Simulation summary

Task: estimate the DFT (PBEsol) result for hexagonal close-packed Mg.
Answer: lowest zone-center optical phonon frequency (negative if imaginary) 126.4 cm⁻¹, direction-averaged CLTE at 300 K 23.33 10⁻⁶/K, CTE perpendicular to c at 300 K 20.71 10⁻⁶/K, linear expansion coefficient α∥c at 300 K 28.57 10⁻⁶/K, Grüneisen constant γ at 300 K 1.517 and isobaric heat capacity Cp at T = 300 K 24.51 J/(mol K)
In experiments on it, the linear thermal expansion coefficient is 27 10⁻⁶/K (>99% pure), the linear thermal expansion coefficient is 26.1 10⁻⁶/K (hcp, single crystal, in the basal plane, 293 to 373 K, direct dilatometry), the linear thermal expansion coefficient is 27.1 10⁻⁶/K (hexagonal, along c, 298 K), the Grüneisen parameter is 1.51 (expansion) and the heat capacity is 24.89 J/(mol K) (near room temperature).

Task: estimate the PBEsol, quasi-harmonic to first order, at constant pressure, with the electrons' part, if any result for Cs₂F₆IrNa (space group Fm-3m, no. 225).
Answer: PBEsol specific heat at constant pressure at 300 K 233 J/(mol K)

Q: What does DFT (PBEsol) give for C₂MoZr (space group P-6m2, no. 187)?
A: The lowest zone-center optical phonon frequency (negative if imaginary) is 185.7 cm⁻¹, the direction-averaged CLTE at 300 K is 5.061 10⁻⁶/K, the CTE perpendicular to c at 300 K is 5.189 10⁻⁶/K, the linear expansion coefficient α∥c at 300 K is 4.805 10⁻⁶/K, the Grüneisen constant γ at 300 K is 1.652 and the isobaric heat capacity Cp at T = 300 K is 73.12 J/(mol K).

Q: What does PET-OMAD-S (machine-learned potential) give for Al₄Ni₃Pt (space group Im-3m, no. 229)?
A: The direction-averaged CLTE at 300 K is 13.51 10⁻⁶/K, the Grüneisen constant γ at 300 K is 2.223, the isobaric heat capacity Cp at T = 300 K is 185.92 J/(mol K) and the 298.15 K entropy is 234.56 J/(mol K).

Q: What does PET-OMAD-S (machine-learned potential) give for Be (space group P6₃/mmc, no. 194) (at 3 GPa)?
A: The 298.15 K entropy is 8.515 J/(mol K).
As measured, Be (P63/mmc) at ambient pressure has a standard entropy of 9.5 J/(mol K) (298.15 K, evaluated compilation).

Task: estimate the a learned potential, harmonic, on a structure that the potential relaxed and DFT didn't result for BF₄Li (space group P2₁, no. 4).
Answer: upper-to-lower edge frequency ratio of the lowest phonon band gap (machine-learning potential, 1 if no gap) 1.11, zero-point vibrational energy (ZPVE) from a machine-learning interatomic potential 84.8 meV atom⁻¹ and vibrational contribution to the entropy at T = 298 K (ML potential) 115.2 J/(mol K)

Q: What does r2SCAN, harmonic give for LiO₂Sc (space group I4₁/amd, no. 141)?
A: The r2SCAN ratio of the top to the bottom of the first phonon gap (1 if gapless) is 1, the phonon zero-point energy computed with the r2SCAN functional is 67.6 meV atom⁻¹ and the phonon entropy at 298 K calculated with r2SCAN is 66.8 J/(mol K).

Q: What does a learned potential, quasi-harmonic to first order, at constant pressure, on a structure that the potential relaxed and DFT didn't give for HfMgSi (space group P4/nmm, no. 129)?
A: The constant-pressure heat capacity at 300 K from a machine-learning potential is 68.4 J/(mol K).